DFT results

## monoclinic C₁₂H₆N₄ in C2/c, No. 15
HSE06 results
calculated bandgap: 5.04 eV

## orthorhombic GaNd₃O₆ in Cmc2₁, No. 36
r2SCAN results
remark: 4f levels left out
upper bound on the polarization switching barrier: 246 meV per atom
upper bound to the double-well depth of the polar distortion: 246 meV per atom
ideal polarisation reversal field (upper limit): 171 MV/cm
energy difference ΔE (non-polar reference minus polar structure): 246 meV per atom

## cubic Br₂Hg₃Te₂ in I2₁3, No. 199, conduction electrons
HSE06+SOC results
highest power factor normalised by the relaxation time at 300 K: 8.5 ×10¹⁰ W/(m K² s)
highest power factor normalised by the relaxation time at 600 K: 25 ×10¹⁰ W/(m K² s)
highest power factor normalised by the relaxation time at 900 K: 47 ×10¹⁰ W/(m K² s)

## triclinic O₄Ru₂Sr in P1̄, No. 2
r2SCAN results
formation enthalpy: -1.61 eV/atom

## triclinic AuCu₃F₈ in P1̄, No. 2
r2SCAN shifted to the HSE06 gap results
n (λ = 589 nm, E at 45° to a): 1.63
principal refractive index at 589 nm (axis inclined 41° to c): 1.86
refractive index along the b axis at 589 nm: 1.95

## glassy Ge-Te-Si-Sb (31 at.% Te, 17 at.% Si and 16 at.% Sb, balance Ge)
r2SCAN with HSE06's shift results
remark: a learned potential made the glass
refractive index at a wavelength of 1550 nm: 4.538

## InGaO₃ (101̄2) covered by monoclinic MoTe₂ (001)
r2SCAN+rVV10 results
shortest interatomic distance across the interface: 2.94 Å
dipole-induced potential shift at the interface: -1.11 eV

## monoclinic S₄UZr in C2/m, No. 12
r2SCAN+rVV10 results
formation enthalpy: -1.72 eV/atom

## tetragonal GeS₂ in I4̄2d, No. 122
HSE06 results
total magnetic moment per atom: 0.00 μB per atom

## MnCo2Ge in Fm-3m, -3% biaxial strain in the (001) plane
LDA results
total magnetic moment per atom: 1.20 μB per atom
expt.: unstrained MnCo2Ge (L21 Heusler, Fm-3m): saturation moment per atom = 1.246 μB (5 K, SQUID magnetometry)

## ScInSe3 in Cmc21, holes
r2SCAN+SOC results
remark: The undoped crystal's own electrons and holes change the coefficient by 10 μV/K or more up to 10¹⁹ per cm³ at 900 K, and the second set's often at heavier doping and lower temperature too. Those values hang on the gap, and on giving electrons and holes the same relaxation time. r2SCAN usually makes a gap too narrow. HSE06 gives these bands a gap of 1.29 eV
highest power factor normalised by the relaxation time at 300 K: 4.8 ×10¹⁰ W/(m K² s)
highest power factor normalised by the relaxation time at 600 K: 12 ×10¹⁰ W/(m K² s)
highest power factor normalised by the relaxation time at 900 K: 20 ×10¹⁰ W/(m K² s)

## SrCoAl4 in Pmma
r2SCAN results
plasma frequency: 3.59 eV
Fermi velocity vF (rms): 5.08 ×10⁵ m/s
ρλ: 20.5 ×10⁻¹⁶ Ω m²
minimum plasma energy ħω_p: 3.08 eV
highest plasma frequency ωp in any direction: 3.95 eV
electrical resistivity times electron mean free path (ρ·λ) for transport along the best axis: 17.4 ×10⁻¹⁶ Ω m²

## rhombohedral Al₃As₂InSb₂ in R3m, No. 160, -3% (0001) biaxial strain
PET-OMAD-S (machine-learned potential) results
wavenumber of the lowest-lying optical phonon at the Brillouin zone centre (negative if imaginary): 37.27 cm-1

## hexagonal AgCu₂InPd₂ in P6̄m2, No. 187, pressure: 12 GPa
HSE06 results
calculated bandgap: 0.00 eV

## glassy As-S-Sb-Se (22 at.% S, 16 at.% Sb and 13 at.% Se, balance As)
r2SCAN+rVV10 results
remark: a learned potential made the glass; this method failed its lab check; its conductivities tend to be low
AF thermal conductivity at 600 K: 0.157 W/(m K)

## C38H32As2 in C2
r2SCAN+rVV10 results
C–H nearest-neighbor distance: 1.08 Å
NN C–C separation: 1.39 Å
C–As nearest-neighbor distance: 1.95 Å